Simulation summary

PET-OMAD-S (machine-learned potential) predicts that tetragonal CdZnO2 [P-4m2, tetragonal] has a lowest optical-branch frequency at the BZ center (negative for an imaginary mode) of 49.83 1/cm, a mean coefficient of linear thermal expansion at T = 300 K of 2.550 ppm/°C, a Grüneisen parameter at 300 K of 0.371, a Cp at 300 K of 83.44 J/(mol K) and a S at 298.15 K of 105.56 J/(mol K).
PET-OMAD-S (machine-learned potential) predicts that InAl3Sb4 [P-43m] has a lowest optical-branch frequency at the BZ center (negative for an imaginary mode) of 50.56 1/cm, a mean coefficient of linear thermal expansion at T = 300 K of 8.248 ppm/°C, a Grüneisen parameter at 300 K of 0.943, a Cp at 300 K of 186.48 J/(mol K) and a S at 298.15 K of 285.52 J/(mol K).
DFT (PBEsol) gives cubic LiCu2Si [Fm-3m, cubic] a lowest optical-branch frequency at the BZ center (negative for an imaginary mode) of 139.3 1/cm, a mean coefficient of linear thermal expansion at T = 300 K of 17.54 ppm/°C, a Grüneisen parameter at 300 K of 1.968, a Cp at 300 K of 90.16 J/(mol K) and a S at 298.15 K of 108.00 J/(mol K).
DFT (PBEsol) predicts that rhombohedral Ga4P3As [R3m, rhombohedral] has a lowest optical-branch frequency at the BZ center (negative for an imaginary mode) of 59.33 1/cm, a mean coefficient of linear thermal expansion at T = 300 K of 5.473 ppm/°C, an in-plane (⊥ c) coefficient of linear thermal expansion at 300 K of 5.495 ppm/°C, a linear thermal expansion coefficient parallel to the c axis at 300 K of 5.428 ppm/°C, a Grüneisen parameter at 300 K of 0.744 and a Cp at 300 K of 178.32 J/(mol K).
PET-OMAD-S (machine-learned potential) gives orthorhombic In3PSb2 [Imm2, orthorhombic] a lowest optical-branch frequency at the BZ center (negative for an imaginary mode) of 38.81 1/cm, a mean coefficient of linear thermal expansion at T = 300 K of 4.707 ppm/°C, a Grüneisen parameter at 300 K of 0.528, a Cp at 300 K of 142.74 J/(mol K) and a S at 298.15 K of 244.38 J/(mol K).
DFT (PBEsol) predicts that PbSnS2 [R-3m] has a lowest optical-branch frequency at the BZ center (negative for an imaginary mode) of 47.01 1/cm, a mean coefficient of linear thermal expansion at T = 300 K of 20.76 ppm/°C, an in-plane (⊥ c) coefficient of linear thermal expansion at 300 K of 22.44 ppm/°C, a linear thermal expansion coefficient parallel to the c axis at 300 K of 17.40 ppm/°C, a Grüneisen parameter at 300 K of 2.315 and a Cp at 300 K of 100.80 J/(mol K).
When CdF2 (Fm-3m) is measured, the linear thermal expansion coefficient is 22 10⁻⁶/K (fluorite, single crystal, 295 K), the Grüneisen parameter is 2.45, the heat capacity is 66.99 J/(mol K) (fluorite, 295 K) and the standard entropy is 77.4 J/(mol K) (single crystal, 298 K). PET-OMAD-S (machine-learned potential) predicts that fluorite CdF2 [Fm-3m, cubic] has a lowest optical-branch frequency at the BZ center (negative for an imaginary mode) of 217.8 1/cm, a mean coefficient of linear thermal expansion at T = 300 K of 18.91 ppm/°C, a Grüneisen parameter at 300 K of 2.107, a Cp at 300 K of 69.96 J/(mol K) and a S at 298.15 K of 85.62 J/(mol K).
As measured, LaAgSb2 (P4/nmm) has a linear thermal expansion coefficient of 15 10⁻⁶/K (single crystal, 300 K, capacitive dilatometry of Bud'ko et al.). PET-OMAD-S (machine-learned potential) predicts that LaAgSb2 [P4/nmm] has a lowest optical-branch frequency at the BZ center (negative for an imaginary mode) of 47.86 1/cm, a mean coefficient of linear thermal expansion at T = 300 K of 15.33 ppm/°C, a Grüneisen parameter at 300 K of 1.898, a Cp at 300 K of 100.44 J/(mol K) and a S at 298.15 K of 186.28 J/(mol K).
DFT (PBEsol) gives trigonal Al3P2As [P3m1, trigonal] a lowest optical-branch frequency at the BZ center (negative for an imaginary mode) of 74.97 1/cm, a mean coefficient of linear thermal expansion at T = 300 K of 3.042 ppm/°C, an in-plane (⊥ c) coefficient of linear thermal expansion at 300 K of 2.958 ppm/°C, a linear thermal expansion coefficient parallel to the c axis at 300 K of 3.211 ppm/°C, a Grüneisen parameter at 300 K of 0.451 and a Cp at 300 K of 127.02 J/(mol K).
DFT (PBEsol) gives rhombohedral TaTiC2 [R-3m, rhombohedral] a lowest optical-branch frequency at the BZ center (negative for an imaginary mode) of 191.9 1/cm, a mean coefficient of linear thermal expansion at T = 300 K of 5.275 ppm/°C, an in-plane (⊥ c) coefficient of linear thermal expansion at 300 K of 5.033 ppm/°C, a linear thermal expansion coefficient parallel to the c axis at 300 K of 5.758 ppm/°C, a Grüneisen parameter at 300 K of 1.683 and a Cp at 300 K of 72.12 J/(mol K).
In the lab, Mg (P63/mmc) shows a linear thermal expansion coefficient of 25.2 10⁻⁶/K (hcp, polycrystal, 293 K), a linear thermal expansion coefficient of 25 10⁻⁶/K (single crystal, in the basal plane), a linear thermal expansion coefficient of 26 10⁻⁶/K (along c, 293 K), a Grüneisen parameter of 1.46 (293 K) and a heat capacity of 24.89 J/(mol K) (hcp, 298.15 K). DFT (PBEsol) gives hcp Mg a lowest optical-branch frequency at the BZ center (negative for an imaginary mode) of 129.0 1/cm, a mean coefficient of linear thermal expansion at T = 300 K of 22.65 ppm/°C, an in-plane (⊥ c) coefficient of linear thermal expansion at 300 K of 21.77 ppm/°C, a linear thermal expansion coefficient parallel to the c axis at 300 K of 24.40 ppm/°C, a Grüneisen parameter at 300 K of 1.472 and a Cp at 300 K of 24.45 J/(mol K).
In the lab, Y (P63/mmc) shows a linear thermal expansion coefficient of 10.8 10⁻⁶/K (mean coefficient), a Grüneisen parameter of 1 (295 K, from tabulated expansion), a heat capacity of 26.53 J/(mol K) (hexagonal) and a standard entropy of 44.4 J/(mol K) (298.15 K, evaluated compilation). DFT (PBEsol) gives hcp Y [P63/mmc, hexagonal] a lowest optical-branch frequency at the BZ center (negative for an imaginary mode) of 89.52 1/cm, a mean coefficient of linear thermal expansion at T = 300 K of 7.027 ppm/°C, a Grüneisen parameter at 300 K of 0.654, a Cp at 300 K of 25.74 J/(mol K) and a S at 298.15 K of 44.48 J/(mol K).
PET-OMAD-S (machine-learned potential) predicts that hexagonal KZnAs [P63/mmc, hexagonal] has a lowest optical-branch frequency at the BZ center (negative for an imaginary mode) of 45.86 1/cm, a mean coefficient of linear thermal expansion at T = 300 K of 28.51 ppm/°C, an in-plane (⊥ c) coefficient of linear thermal expansion at 300 K of 13.55 ppm/°C, a linear thermal expansion coefficient parallel to the c axis at 300 K of 58.44 ppm/°C, a Grüneisen parameter at 300 K of 1.787 and a Cp at 300 K of 75.36 J/(mol K).
DFT (PBEsol) gives CuPt-ordered InGaP2 a lowest optical-branch frequency at the BZ center (negative for an imaginary mode) of 63.15 1/cm, a mean coefficient of linear thermal expansion at T = 300 K of 5.249 ppm/°C, an in-plane (⊥ c) coefficient of linear thermal expansion at 300 K of 5.538 ppm/°C, a linear thermal expansion coefficient parallel to the c axis at 300 K of 4.673 ppm/°C, a Grüneisen parameter at 300 K of 0.708 and a Cp at 300 K of 89.44 J/(mol K).
PET-OMAD-S (machine-learned potential) predicts that TaP [P-6m2] has a lowest optical-branch frequency at the BZ center (negative for an imaginary mode) of 364.7 1/cm, a mean coefficient of linear thermal expansion at T = 300 K of 6.202 ppm/°C, a Grüneisen parameter at 300 K of 1.525, a Cp at 300 K of 43.76 J/(mol K) and a S at 298.15 K of 50.20 J/(mol K).
PET-OMAD-S (machine-learned potential) gives trigonal InBNP [P3m1, trigonal] a lowest optical-branch frequency at the BZ center (negative for an imaginary mode) of 121.0 1/cm, a mean coefficient of linear thermal expansion at T = 300 K of 4.138 ppm/°C, an in-plane (⊥ c) coefficient of linear thermal expansion at 300 K of 5.933 ppm/°C, a linear thermal expansion coefficient parallel to the c axis at 300 K of 0.546 ppm/°C, a Grüneisen parameter at 300 K of 0.755 and a Cp at 300 K of 71.08 J/(mol K).
PET-OMAD-S (machine-learned potential) gives half-Heusler ZrCoAs a lowest optical-branch frequency at the BZ center (negative for an imaginary mode) of 211.9 1/cm, a mean coefficient of linear thermal expansion at T = 300 K of 6.673 ppm/°C, a Grüneisen parameter at 300 K of 1.271, a Cp at 300 K of 69.69 J/(mol K) and a S at 298.15 K of 85.23 J/(mol K).
DFT (PBEsol) predicts that cubic Li2PtAl [F-43m, cubic] has a lowest optical-branch frequency at the BZ center (negative for an imaginary mode) of 210.5 1/cm, a mean coefficient of linear thermal expansion at T = 300 K of 14.23 ppm/°C, a Grüneisen parameter at 300 K of 1.489, a Cp at 300 K of 86.92 J/(mol K) and a S at 298.15 K of 99.68 J/(mol K).
PET-OMAD-S (machine-learned potential) gives tetragonal NiRu [P4/mmm, tetragonal] a lowest optical-branch frequency at the BZ center (negative for an imaginary mode) of 196.6 1/cm, a mean coefficient of linear thermal expansion at T = 300 K of 9.004 ppm/°C, a Grüneisen parameter at 300 K of 2.272, a Cp at 300 K of 47.32 J/(mol K) and a S at 298.15 K of 58.12 J/(mol K).
PET-OMAD-S (machine-learned potential) gives HgZnSe2 [R3m] a lowest optical-branch frequency at the BZ center (negative for an imaginary mode) of 31.31 1/cm, a mean coefficient of linear thermal expansion at T = 300 K of 4.249 ppm/°C, a Grüneisen parameter at 300 K of 0.445, a Cp at 300 K of 96.28 J/(mol K) and a S at 298.15 K of 173.56 J/(mol K).
As measured, CaMoO4 (I41/a) has a linear thermal expansion coefficient of 15.9 10⁻⁶/K (scheelite, polycrystal, 298 to 1123 K, dilatometry), a Grüneisen parameter of 0.884 (293 K, Hill average from single-crystal elastic constants), a heat capacity of 114.3 J/(mol K) (single crystal, 298 K) and a standard entropy of 122.6 J/(mol K) (single crystal, 298 K). PET-OMAD-S (machine-learned potential) predicts that scheelite-type CaMoO4 [I41/a] has a lowest optical-branch frequency at the BZ center (negative for an imaginary mode) of 104.3 1/cm, a mean coefficient of linear thermal expansion at T = 300 K of 14.44 ppm/°C, a Grüneisen parameter at 300 K of 1.413, a Cp at 300 K of 116.28 J/(mol K) and a S at 298.15 K of 124.92 J/(mol K).
Measurements on AlH3 (R-3c) find a heat capacity of 40.2 J/(mol K) (single crystal, 298 K). DFT (PBEsol) gives alpha-AlH3 a lowest optical-branch frequency at the BZ center (negative for an imaginary mode) of 287.2 1/cm, a mean coefficient of linear thermal expansion at T = 300 K of 8.544 ppm/°C, an in-plane (⊥ c) coefficient of linear thermal expansion at 300 K of 10.94 ppm/°C, a linear thermal expansion coefficient parallel to the c axis at 300 K of 3.752 ppm/°C, a Grüneisen parameter at 300 K of 0.452 and a Cp at 300 K of 40.04 J/(mol K).
DFT-LDA gives rhombohedral ZnGeN2 [R-3m, rhombohedral] a lowest optical-branch frequency at the BZ center (negative for an imaginary mode) of 97.65 1/cm, a mean coefficient of linear thermal expansion at T = 300 K of 11.67 ppm/°C, an in-plane (⊥ c) coefficient of linear thermal expansion at 300 K of 10.73 ppm/°C, a linear thermal expansion coefficient parallel to the c axis at 300 K of 13.55 ppm/°C, a Grüneisen parameter at 300 K of 2.300 and a Cp at 300 K of 80.24 J/(mol K).
DFT (PBEsol) predicts that tetragonal Al2PSb [P-4m2, tetragonal] has a lowest optical-branch frequency at the BZ center (negative for an imaginary mode) of 90.64 1/cm, a mean coefficient of linear thermal expansion at T = 300 K of 3.415 ppm/°C, a Grüneisen parameter at 300 K of 0.465, a Cp at 300 K of 87.72 J/(mol K) and a S at 298.15 K of 110.36 J/(mol K).
DFT (PBEsol) predicts that Heusler ScAg2In has a lowest optical-branch frequency at the BZ center (negative for an imaginary mode) of 98.92 1/cm, a mean coefficient of linear thermal expansion at T = 300 K of 15.73 ppm/°C, a Grüneisen parameter at 300 K of 2.169, a Cp at 300 K of 100.52 J/(mol K) and a S at 298.15 K of 168.28 J/(mol K).
PET-OMAD-S (machine-learned potential) predicts that trigonal CaZn2P2 [P-3m1, trigonal] has a lowest optical-branch frequency at the BZ center (negative for an imaginary mode) of 89.84 1/cm, a mean coefficient of linear thermal expansion at T = 300 K of 11.55 ppm/°C, an in-plane (⊥ c) coefficient of linear thermal expansion at 300 K of 12.00 ppm/°C, a linear thermal expansion coefficient parallel to the c axis at 300 K of 10.65 ppm/°C, a Grüneisen parameter at 300 K of 1.199 and a Cp at 300 K of 116.00 J/(mol K).
Experimentally, LaB6 (Pm-3m) has a linear thermal expansion coefficient of 6.4 10⁻⁶/K (mean from 293 K to between 773 and 1073 K, X-ray lattice constants), a heat capacity of 96.9 J/(mol K) (298.15 K) and a standard entropy of 83.16 J/(mol K) (298 K). DFT (PBEsol) gives LaB6 [Pm-3m] a lowest optical-branch frequency at the BZ center (negative for an imaginary mode) of 185.2 1/cm, a mean coefficient of linear thermal expansion at T = 300 K of 5.080 ppm/°C, a Grüneisen parameter at 300 K of 1.217, a Cp at 300 K of 96.60 J/(mol K) and a S at 298.15 K of 83.72 J/(mol K).
DFT (PBEsol) gives C15 CaIr2 a lowest optical-branch frequency at the BZ center (negative for an imaginary mode) of 64.61 1/cm, a mean coefficient of linear thermal expansion at T = 300 K of 10.02 ppm/°C, a Grüneisen parameter at 300 K of 2.407, a Cp at 300 K of 75.24 J/(mol K) and a S at 298.15 K of 117.87 J/(mol K).
PET-OMAD-S (machine-learned potential) gives famatinite-type InGa3P4 [I-42m, tetragonal] a lowest optical-branch frequency at the BZ center (negative for an imaginary mode) of 77.46 1/cm, a mean coefficient of linear thermal expansion at T = 300 K of 4.759 ppm/°C, a Grüneisen parameter at 300 K of 0.618, a Cp at 300 K of 177.92 J/(mol K) and a S at 298.15 K of 231.68 J/(mol K).
DFT (PBEsol) predicts that tetragonal ScAg2 [I4/mmm, tetragonal] has a lowest optical-branch frequency at the BZ center (negative for an imaginary mode) of 130.0 1/cm, a mean coefficient of linear thermal expansion at T = 300 K of 13.48 ppm/°C, an in-plane (⊥ c) coefficient of linear thermal expansion at 300 K of 12.75 ppm/°C, a linear thermal expansion coefficient parallel to the c axis at 300 K of 14.95 ppm/°C, a Grüneisen parameter at 300 K of 1.888 and a Cp at 300 K of 74.19 J/(mol K).
DFT (PBEsol) predicts that FeSi-type PtAl has a lowest optical-branch frequency at the BZ center (negative for an imaginary mode) of 98.95 1/cm, a mean coefficient of linear thermal expansion at T = 300 K of 9.242 ppm/°C, a Grüneisen parameter at 300 K of 2.153, a Cp at 300 K of 46.42 J/(mol K) and a S at 298.15 K of 61.90 J/(mol K).
DFT (PBEsol) gives elpasolite Cs2NaYF6 [Fm-3m] a lowest optical-branch frequency at the BZ center (negative for an imaginary mode) of 65.22 1/cm, a mean coefficient of linear thermal expansion at T = 300 K of 31.02 ppm/°C, a Grüneisen parameter at 300 K of 1.633, a Cp at 300 K of 239.5 J/(mol K) and a S at 298.15 K of 352.1 J/(mol K).